GGA-PBEsol run on Ca3BN3 (P4/mmm, #123) finished: unit-cell edge length a = 3.519 Å, unit-cell edge length c = 8.060 Å, ρ = 2.879 g cm⁻³, nearest-neighbor distance averaged over all atoms = 1.893 Å, shortest N–neighbor distance in the first coordination shell = 1.353 Å, longest N bond length in the first coordination shell = 2.488 Å [lab value: a = 3.549, c = 8.214 Å (diffraction)]
PBE+D3(BJ) run on Al (Fm-3m) finished: DOS near EF (about ±0.2 eV) = 0.397 states/eV per atom, average vF = 14.26 10⁵ m/s, orientationally averaged unscreened plasma frequency = 12.36 eV, directionally averaged resistivity–mean free path product = 5.122 10⁻¹⁶ Ω m² [lab value: plasma energy = 14.75 eV (fcc, optical), product of resistivity and mean free path = 7.6 10⁻¹⁶ Ω m² (single crystal, by Fuchs' model, residual resistivity against thickness)]
r2SCAN+rVV10 run on ScTe2O5Cl (P-1, #2) finished: net magnetization = 0.00 μB/atom
r²SCAN run on Co7Zn (Fm-3m, #225) finished: volume per atom = 11.2 Å3/atom